Calculated properties

HSE06 gives C10H9Cl2N3O5 (space group P-1) a calculated minimum direct band gap of 2.04 eV and a calculated band gap with SOC of 2.03 eV.
HSE06 gives Mn<sub>3</sub>O<sub>16</sub>P<sub>4</sub>Sb (space group Cm, no. 8) a calculated minimum direct band gap of 0.60 eV and a calculated band gap with SOC of 0.60 eV.
r2SCAN predicts that As<sub>2</sub>Cd<sub>2</sub>GaInSSe<sub>2</sub>Zn (space group Cm, no. 8) has a calculated minimum direct band gap of 0.61 eV.
HSE06 predicts that CrCuO<sub>6</sub>Te (space group P4<sub>2</sub>nm, no. 102) has a calculated minimum direct band gap of 0.95 eV.
HSE06 predicts that LiO<sub>6</sub>PuSr<sub>2</sub> (space group P2<sub>1</sub>/c, no. 14) has a calculated minimum direct band gap of 3.43 eV.
r2SCAN predicts that AlCaNO (space group P3m1, no. 156) has a calculated minimum direct band gap of 4.54 eV.
r²SCAN0 gives AsBa<sub>2</sub>Cs<sub>2</sub>KO<sub>12</sub>W<sub>2</sub> (space group P-1, no. 2) a calculated minimum direct band gap of 6.46 eV, a density of 4.78 g/cc and a formation energy ΔE<sub>cp</sub> relative to the most competing phases of 30 meV atom⁻¹.
HSE06 gives Pb2MgSe3 (space group P21/m) a calculated minimum direct band gap of 1.53 eV and a calculated band gap with SOC of 0.73 eV.
HSE06 predicts that C<sub>13</sub>H<sub>10</sub>ClNO<sub>3</sub>S (space group P-1, no. 2) has a calculated minimum direct band gap of 4.58 eV and a calculated band gap with SOC of 4.56 eV.
r²SCAN+rVV10 gives O<sub>5</sub>V<sub>2</sub> (space group P1, no. 1) a calculated minimum direct band gap of 2.81 eV. Experiment gives O5V2 (Pmmn) a smallest direct gap of 2.3 eV (powder, diffuse reflectance).
HSE06 gives plumboselite (Pb3O2(SeO3)) (space group Cmc21) a calculated minimum direct band gap of 3.58 eV, a calculated band gap with SOC of 3.36 eV and a calculated min. direct gap (incl. SOC) of 3.36 eV.
HSE06 predicts that C<sub>26</sub>H<sub>22</sub>O<sub>10</sub> (space group P-1, no. 2) has a calculated minimum direct band gap of 3.76 eV and a calculated band gap with SOC of 3.74 eV.
HSE06 predicts that Cs<sub>2</sub>K<sub>2</sub>O<sub>6</sub>RbRe (space group C2/m, no. 12) has a calculated minimum direct band gap of 3.60 eV, a calculated band gap with SOC of 3.55 eV and a calculated min. direct gap (incl. SOC) of 3.56 eV.
HSE06 predicts that SrBeSi2N4 (space group P-62c) has a calculated minimum direct band gap of 4.21 eV and a calculated band gap with SOC of 4.20 eV.
HSE06 predicts that AsCl<sub>6</sub>CsMg (space group P312, no. 149) has a calculated minimum direct band gap of 4.59 eV, a calculated band gap with SOC of 4.42 eV and a calculated min. direct gap (incl. SOC) of 4.47 eV.
LC-ωPBE gives orthorhombic BaBr2 (space group Pnma) (on the r2SCAN+rVV10 structure) a calculated minimum direct band gap of 10.42 eV.
r²SCAN+rVV10 gives As<sub>3</sub>Be<sub>4</sub>Cs (space group P4/mmm, no. 123) a calculated minimum direct band gap of 1.10 eV.
r²SCAN+rVV10 gives InNaTe<sub>4</sub>Zn<sub>2</sub> (space group I-4, no. 82) a calculated minimum direct band gap of 1.12 eV.
HSE06 gives AlSiAsO5 (space group C2/m) a calculated minimum direct band gap of 4.96 eV.
HSE06 predicts that MgSiSr (space group Pnma, no. 62) has a calculated minimum direct band gap of 0.40 eV and a calculated band gap with SOC of 0.35 eV.
HSE06 predicts that AgBaSeTe<sub>2</sub>Y (space group Cmcm, no. 63) has a calculated minimum direct band gap of 2.00 eV, a calculated band gap with SOC of 1.31 eV and a calculated min. direct gap (incl. SOC) of 1.84 eV.
HSE06 gives La<sub>2</sub>PdS<sub>5</sub>Zr (space group Cmc2<sub>1</sub>, no. 36) a calculated minimum direct band gap of 0.22 eV, a calculated band gap with SOC of 0.24 eV and a calculated min. direct gap (incl. SOC) of 0.24 eV.
HSEsol gives N<sub>3</sub>PZn<sub>2</sub> (space group Cmc2<sub>1</sub>, no. 36) a calculated minimum direct band gap of 5.08 eV.
HSE06 gives BrGdO<sub>3</sub>Se (space group Pnma, no. 62) a calculated minimum direct band gap of 5.58 eV.